Q: What does SevenNet-0 (machine-learned potential) give for As1 Cd1 Rb1 (space group P4/nmm) (remark: without LO-TO splitting)?
A: The ω_max(Γ) is 124 1/cm.

Q: What does HSEsol give for LaNiO2 (space group P4/mmm) (remark: doubtful; without LO-TO splitting)?
A: The ω_max(Γ) is 573 1/cm.

Task: estimate the r2SCAN result for Al2 Mg3 O12 Si3 (space group Ia-3d) (remark: without LO-TO splitting).
Answer: ω_max(Γ) 1068 1/cm

Task: estimate the PET-OMat-S (machine-learned potential) result for Ge1 O8 Si1 Sr4 (space group F222) (shear strain of +2.25% between the [100] and [001] directions) (remark: without LO-TO splitting).
Answer: ω_max(Γ) 845 1/cm

Q: What does BEEF-vdW give for CsCl-type LaCd (space group Pm-3m) (remark: without LO-TO splitting)?
A: The ω_max(Γ) is 95 1/cm.

Task: estimate the HSE06 result for C1 Ta2 V1 (space group P6_3/mmc) (remark: without LO-TO splitting).
Answer: ω_max(Γ) 684 1/cm

Q: What does PET-MAD-S 1.6 (machine-learned potential) give for Al4 As2 N1 P1 (space group P-42m) (biaxial ε∥ = +1%, (001) plane) (remark: without LO-TO splitting)?
A: The ω_max(Γ) is 498 1/cm.

Q: What does r2SCAN give for Co3 La3 Sb1 (space group P6_3/m) (remark: doubtful; without LO-TO splitting)?
A: The ω_max(Γ) is 275 1/cm.

Task: estimate the r2SCAN result for Cs2CaCd2Te4 (space group C2/m) (remark: without LO-TO splitting).
Answer: ω_max(Γ) 188 1/cm

Q: What does SevenNet-0 (machine-learned potential) give for Al4 S1 Sb4 Zn1 (space group R3m) (remark: without LO-TO splitting)?
A: The ω_max(Γ) is 414 1/cm.

Q: What does PBEsol0+SOC give for Li1 Nb1 O6 Sc2 (space group R3) (biaxial ε∥ = +4.5%, (0001) plane) (remark: without LO-TO splitting)?
A: The ω_max(Γ) is 722 1/cm.

Q: What does PBEsol give for Hg1 K1 O2 Rb1 (space group I4mm) (remark: without LO-TO splitting)?
A: The ω_max(Γ) is 618 1/cm.

Q: What does PBEsol give for Al6 As5 Sb1 (space group P3m1) (biaxial ε∥ = -1.5%, (0001) plane) (remark: without LO-TO splitting)?
A: The ω_max(Γ) is 389 1/cm.

Task: estimate the r2SCAN result for Ga1 In1 Na2 Se4 (space group I-4) (at a pressure of 1.5 GPa) (remark: without LO-TO splitting).
Answer: ω_max(Γ) 261 1/cm

Task: estimate the PBEsol result for Cs2PbCl2At2 (space group I4/mmm) (remark: without LO-TO splitting).
Answer: ω_max(Γ) 138 1/cm

Task: estimate the r2SCAN result for Ca2 Nb3 O8 (space group C2/m) (remark: has imaginary modes; without LO-TO splitting).
Answer: ω_max(Γ) 704 1/cm

Task: estimate the r2SCAN result for InAsO4 (space group Cmcm) (remark: without LO-TO splitting).
Answer: ω_max(Γ) 905 1/cm

Task: estimate the r2SCAN result for La1 O4 Ta1 (space group Cmc2_1) (remark: without LO-TO splitting).
Answer: ω_max(Γ) 828 1/cm
In experiments on La1 O4 Ta1 (P21/c), the highest zone-centre phonon is 832 cm⁻¹ (polycrystal, 97.5% dense, infrared reflectivity fit).

Q: What does HSE06 give for ZnLa2 (space group P4/mmm) (remark: without LO-TO splitting)?
A: The ω_max(Γ) is 119 1/cm.

Task: estimate the PBEsol result for Ag2MnPbTe4 (space group I-42m) (on the lattice of Ag2HgPbTe4) (remark: without LO-TO splitting).
Answer: ω_max(Γ) 208 1/cm

Task: estimate the r2SCAN result for As1 Be1 Li1 (space group P4/nmm) (remark: without LO-TO splitting).
Answer: ω_max(Γ) 570 1/cm

Q: What does PBEsol give for As1 La1 Sb1 (space group P-6m2) (remark: without LO-TO splitting)?
A: The ω_max(Γ) is 122 1/cm.

Q: What does PET-OMat-S (machine-learned potential) give for Cd3 Ga1 In2 P3 Se3 (space group Cm) (biaxial ε∥ = +1.6%, (010) plane) (remark: without LO-TO splitting)?
A: The ω_max(Γ) is 317 1/cm.

Q: What does r2SCAN+U+rVV10 give for Br2 O1 V1 (space group Immm) (remark: has imaginary modes; without LO-TO splitting)?
A: The ω_max(Γ) is 340 1/cm.